Compound	Space group	Theory	Result	observed
In	Cmce	DFT-r2SCAN	bare plasma frequency ω_pl 4.94 eV; Fermi velocity v_F (rms) 10.8 ×10⁵ m/s; ρ·λ 23.8 ×10⁻¹⁶ Ω m²; smallest principal plasma frequency 2.64 eV; maximum plasma frequency 6.81 eV; resistivity–mean free path product along the best axis 13.3 ×10⁻¹⁶ Ω m²	In (I4/mmm): plasma energy 10.9 eV (unrestricted Drude plus two-Lorentz fit)
Ca1 Fe2 O5 Sr1	Pna21	r2SCAN+U	average Bader charge of Sr 1.60 e; average Bader charge of Ca 1.59 e; average Bader charge of Fe 1.81 e; average Bader charge of O -1.36 e	-